Experimentally, VO2 (P21/c) has a thermal conductivity of 3.5 W/(m K) (polycrystal, 99% dense, 295 K, laser flash). With HSE06, we obtain for vanadium dioxide (VO2) [I4/m, tetragonal] (temperature: 300) (remark: without scattering by spins) a lattice thermal conductivity in its best direction at 300 K by the Boltzmann equation in HSE06 of 18.53 W/(m K), a mean lattice thermal conductivity with one isotope of each element at 300 K by the Boltzmann equation in HSE06 of 12.00 W/(m K), a lattice thermal conductivity along a at 300 K by the Boltzmann equation in HSE06 of 8.72 W/(m K), a lattice thermal conductivity along b at 300 K by the Boltzmann equation in HSE06 of 8.72 W/(m K) and a lattice thermal conductivity along c at 300 K by the Boltzmann equation in HSE06 of 18.53 W/(m K).
Calculations on the Mg_Na defect in cubic antiperovskite Na3OCl with r2SCAN with HSE06 band edges (remark: further charges may be stable) yield a transition level above valence band (+1/0) of 3.56 eV and a transition level below conduction band (+1/0) of 0.02 eV.